Br$_{6}$LiRbSr$_{2}$ in R3
functional: DFT-HSE06
calculated least direct gap: 5.72 eV
calculated band gap with spin-orbit coupling: 5.57 eV
calculated least direct gap with spin-orbit coupling: 5.57 eV

Au$_{2}$SSe$_{2}$Sn in Cmc2$_{1}$
functional: HSE06+D3
calculated least direct gap: 0.60 eV
calculated band gap with spin-orbit coupling: 0.37 eV
density: 7.95 g/cm³
energy above competing phases: 180 meV/atom

InO$_{4}$Ta in Pnc2
functional: DFT-r2SCAN
calculated least direct gap: 4.13 eV
calculated band gap with spin-orbit coupling: 4.04 eV

B$_{5}$CaF$_{3}$O$_{7}$ in Cmc2$_{1}$
functional: DFT-HSE06
calculated least direct gap: 8.78 eV
calculated band gap with spin-orbit coupling: 8.78 eV

BaCl$_{8}$Li$_{2}$Tc in P$\bar{1}$
functional: DFT-HSE06
calculated least direct gap: 3.02 eV

TlCaSeI in R3m
functional: r2SCAN+rVV10
calculated least direct gap: 2.89 eV
calculated band gap with spin-orbit coupling: 2.09 eV

AgBr$_{6}$PRb$_{2}$ in Fm$\bar{3}$m
functional: r2SCAN+rVV10
calculated least direct gap: 1.81 eV

SSi in Cmc2$_{1}$
functional: DFT-HSE06
calculated least direct gap: 1.14 eV

Mo$_{2}$Nb$_{2}$O$_{11}$ in Cm
functional: DFT-HSE06
calculated least direct gap: 3.60 eV

Mg$_{2}$MnSe$_{3}$ in Imm2
functional: GW (G₀W₀@r2SCAN)
calculated least direct gap: 3.93 eV
calculated band gap with spin-orbit coupling: 3.86 eV
quasiparticle weight at valence top: 0.76
quasiparticle weight at conduction bottom: 0.81

BrCGd$_{2}$N$_{3}$ in Cmmm
functional: DFT-HSE06
calculated least direct gap: 2.76 eV

BaO$_{6}$RhTe in P312
functional: DFT-r2SCAN
calculated least direct gap: 0.63 eV
calculated band gap with spin-orbit coupling: 0.62 eV

Ba$_{3}$GeO$_{5}$ in I4/mcm
functional: DFT-HSE06
calculated least direct gap: 4.58 eV
density: 6.02 g/cm³
energy above competing phases: 6 meV/atom
expt.: Ba3GeO5 (tetragonal): density 5.79 g/cm³

Ba$_{3}$Cl$_{2}$O$_{5}$W in Cmcm
functional: DFT-HSE06
calculated least direct gap: 5.14 eV
calculated band gap with spin-orbit coupling: 5.12 eV
calculated least direct gap with spin-orbit coupling: 5.12 eV

Mg2B2O5 in P-1
functional: GW (G₀W₀@r2SCAN)
calculated least direct gap: 8.92 eV
quasiparticle weight at valence top: 0.81
quasiparticle weight at conduction bottom: 0.87

NaAg2AuCl8 in P2/m
functional: DFT-HSE06
calculated least direct gap: 1.69 eV
calculated band gap with spin-orbit coupling: 1.62 eV

Cl$_{5}$LaRb$_{2}$ in Pnma
functional: DFT-HSE06
calculated least direct gap: 6.42 eV

Cs$_{2}$F$_{6}$RbY in P$\bar{1}$
functional: DFT-HSE06
calculated least direct gap: 8.61 eV
calculated band gap with spin-orbit coupling: 8.44 eV

F$_{9}$N$_{2}$Rb$_{3}$ in P321
functional: DFT-HSE06
calculated least direct gap: 6.02 eV
calculated band gap with spin-orbit coupling: 6.02 eV

davidlloydite (Zn$_{3}$(AsO$_{4}$)$_{2}$·4H$_{2}$O)
functional: DFT-HSE06
calculated least direct gap: 5.24 eV
calculated band gap with spin-orbit coupling: 5.19 eV

Co$_{2}$O$_{10}$SeTe$_{3}$ in Pnma
functional: r2SCAN+U
calculated least direct gap: 3.07 eV
calculated band gap with spin-orbit coupling: 2.97 eV

EuKPSe$_{4}$ in P2$_{1}$/m, geometry from r2SCAN plus rVV10 nonlocal correlation
functional: r2SCANh
calculated least direct gap: 0.94 eV
expt.: optical gap 1.88 eV (at an unstated temperature)

half-Heusler ScPtSb in F-43m
functional: GW (G₀W₀@r2SCAN)
calculated least direct gap: 1.02 eV
quasiparticle weight at valence top: 0.76
quasiparticle weight at conduction bottom: 0.75
calculated band gap with spin-orbit coupling: 0.63 eV
calculated least direct gap with spin-orbit coupling: 0.84 eV

CuNaS in P6$_{3}$/mmc
functional: DFT-HSE06
calculated least direct gap: 1.52 eV

MnN in P$\bar{1}$
functional: DFT-HSE06
calculated least direct gap: 1.88 eV

Na2MnZr2Se6 in C2/m
functional: r2SCAN+rVV10
calculated least direct gap: 1.00 eV

Ba$_{6}$Fe$_{25}$S$_{27}$ in P$\bar{4}$m2
functional: DFT-HSE06
calculated least direct gap: 0.94 eV

Bi$_{4}$Cs$_{6}$O$_{9}$ in P$\bar{1}$
functional: DFT-HSE06
calculated least direct gap: 3.50 eV
calculated band gap with spin-orbit coupling: 3.41 eV
calculated least direct gap with spin-orbit coupling: 3.42 eV

P$_{2}$Pb$_{2}$S$_{6}$ in P2$_{1}$/c
functional: DFT-r2SCAN
calculated least direct gap: 2.70 eV
calculated band gap with spin-orbit coupling: 2.24 eV
expt.: band gap 2.57 eV, band gap 2.46 eV (monoclinic)

double perovskite La$_{2}$MgO$_{6}$Sn
functional: DFT-HSE06
calculated least direct gap: 6.02 eV
calculated band gap with spin-orbit coupling: 5.78 eV

HgC$_{4}$N$_{3}$H$_{5}$Cl$_{2}$ in P2$_{1}$/m
functional: GW (G₀W₀@r2SCAN)
calculated least direct gap: 4.72 eV
quasiparticle weight at valence top: 0.78
quasiparticle weight at conduction bottom: 0.81
calculated band gap with spin-orbit coupling: 4.66 eV
calculated least direct gap with spin-orbit coupling: 4.69 eV

ZnF2 in Pbcn
functional: DFT-HSE06
calculated least direct gap: 6.28 eV
calculated band gap with spin-orbit coupling: 6.26 eV
expt.: ZnF2 (P42/mnm): band gap 7.0 eV